| Compound | Symmetry | Method | Result | experiment |
|---|---|---|---|---|
| Ca3Rh2Ga4 | C2/m | r2SCAN | G 28.8 GPa; Young's modulus 74.9 GPa; Poisson's ratio (μ) 0.30; density 5.31 g/cc; K 61.2 GPa; universal anisotropy 1.2 | - |
| Y2ScPtGa3Ge2 | Amm2 | r2SCAN | G 38.3 GPa; Young's modulus 101 GPa; Poisson's ratio (μ) 0.32; density 7.46 g/cc; K 91.7 GPa; universal anisotropy 2.5 | - |
| BaGeF6 | R-3m | r2SCAN | G 16.2 GPa; Young's modulus 43.7 GPa; Poisson's ratio (μ) 0.35; density 4.74 g/cc; K 49.3 GPa; universal anisotropy 4.4 | density 4.56 g/cm³ |
| C4H2KN5O6 | P21/c | r2SCAN+rVV10 | G 9.5 GPa; Young's modulus 25.0 GPa; Poisson's ratio (μ) 0.31; density 2.11 g/cc; K 18.8 GPa; universal anisotropy 3.0 | - |
| Tb3FeGaS7 | P63 | r2SCAN | G 34.1 GPa; Young's modulus 87.4 GPa; Poisson's ratio (μ) 0.28; density 5.55 g/cc; K 67.1 GPa; universal anisotropy 0.03 | - |
| LaMnZn11 | C2/m | r2SCAN | G 53.4 GPa; Young's modulus 133 GPa; Poisson's ratio (μ) 0.24; density 7.34 g/cc; K 85.6 GPa; universal anisotropy 0.29 | - |
| BaCu2P2S6 | P-1 | r2SCAN | G 16.8 GPa; Young's modulus 43.8 GPa; Poisson's ratio (μ) 0.31; density 3.35 g/cc; K 36.1 GPa; universal anisotropy 1.7 | - |
| K3Rh9In3Sn8 | P-6m2 | r2SCAN+rVV10 | G 16 GPa; Young's modulus 42 GPa | - |
| CaMgGe | P-62m | r2SCAN | G 45.3 GPa; Young's modulus 105 GPa; Poisson's ratio (μ) 0.16; density 3.30 g/cc; K 51.4 GPa; universal anisotropy 0.01 | - |
| Sc4MgRh5 | P4/mmm | r2SCAN | G 66.9 GPa; Young's modulus 174 GPa; Poisson's ratio (μ) 0.30; density 7.38 g/cc; K 144 GPa; universal anisotropy 0.07 | - |
| CoPd2Te6 | P-31m | r2SCAN+rVV10 | G 29.9 GPa; Young's modulus 77.4 GPa; Poisson's ratio (μ) 0.29; density 8.04 g/cc; K 58.1 GPa; universal anisotropy 0.89 | - |
| V5Ga2Si | I4/mcm | r2SCAN | G 99.7 GPa; Young's modulus 243 GPa; Poisson's ratio (μ) 0.22; density 6.35 g/cc; K 145 GPa; universal anisotropy 0.14 | - |
| SrLa2Al2O7 | Cmmm | r2SCAN+rVV10 | G 109 GPa; Young's modulus 274 GPa | SrLa2Al2O7 (I4/mmm): shear modulus 100 GPa (polycrystal, 88.1% dense, ultrasonic) |
| Y8Sn3Te4Se | R-3m | r2SCAN+rVV10 | G 38.9 GPa; Young's modulus 96.6 GPa; Poisson's ratio (μ) 0.24; density 5.94 g/cc; K 62.7 GPa; universal anisotropy 1.1 | - |
| MnSn2O6 | P42/mnm | r2SCAN+U | G 107 GPa; Young's modulus 275 GPa; Poisson's ratio (μ) 0.29; density 6.43 g/cc; K 213 GPa; universal anisotropy 1.6 | - |
| Nd6CO7 | P312 | r2SCAN | G 37 GPa; Young's modulus 99 GPa | - |
| Ca4Al2Si2O11 | R-3c | r2SCAN+rVV10 | G 93 GPa; Young's modulus 234 GPa | - |
| C13H13N3O4 | Pc | r2SCAN+rVV10 | G 5.1 GPa; Young's modulus 13.8 GPa; Poisson's ratio (μ) 0.36; density 1.54 g/cc; K 14.5 GPa; universal anisotropy 7.8 | - |
| TiTa3Mo4 | P4/mmm | r2SCAN | G 53.5 GPa; Young's modulus 149 GPa; Poisson's ratio (μ) 0.39; density 12.3 g/cc; K 222 GPa; universal anisotropy 0.71 | - |
| KCuO2 | Cmcm | r2SCAN+U | G 19 GPa; Young's modulus 49 GPa | - |
| NdRh2Si2 | I4/mmm | r2SCAN | G 92.2 GPa; Young's modulus 230 GPa; Poisson's ratio (μ) 0.25; density 7.96 g/cc; K 150 GPa; universal anisotropy 0.36 | - |
| Cr2InC | P63/mmc | r2SCAN | G 84 GPa; Young's modulus 205 GPa | - |
| HgIn6Te4 | P-1 | r2SCAN+rVV10 | G 11.8 GPa; Young's modulus 31.9 GPa; Poisson's ratio (μ) 0.35; density 6.95 g/cc; K 35.5 GPa; universal anisotropy 1.9 | - |
| MnPtS4 | Imma | r2SCAN | G 30 GPa; Young's modulus 77 GPa | - |
| DyMoO4Cl | C2/m | r2SCAN | G 23.1 GPa; Young's modulus 63.3 GPa; Poisson's ratio (μ) 0.37; density 4.94 g/cc; K 80.5 GPa; universal anisotropy 6.6 | - |
| Fe2Ir | Cmcm | r2SCAN | G 104 GPa; Young's modulus 269 GPa | - |
| Cs5As6I | P-6m2 | r2SCAN+rVV10 | G 10 GPa; Young's modulus 25 GPa | - |
| NbVW2 | F-43m | r2SCAN | G 68.7 GPa; Young's modulus 189 GPa; Poisson's ratio (μ) 0.37; density 13.5 g/cc; K 248 GPa; universal anisotropy 0.61 | - |
| Sc2HfAs3 | I4/mmm | r2SCAN | G 70.7 GPa; Young's modulus 173 GPa; Poisson's ratio (μ) 0.23; density 6.78 g/cc; K 106 GPa; universal anisotropy 0.56 | - |
| FeB | Cmcm | r2SCAN | G 180 GPa; Young's modulus 437 GPa | FeB (Pnma): Young's modulus 343 GPa (298 K) |
| La4Ru11Rh4GeAs48 | R-3 | r2SCAN | G 83 GPa; Young's modulus 205 GPa | - |
| Sr4AuGa3 | Pmm2 | r2SCAN | G 15.5 GPa; Young's modulus 40.3 GPa; Poisson's ratio (μ) 0.30; density 5.10 g/cc; K 33.9 GPa; universal anisotropy 0.64 | - |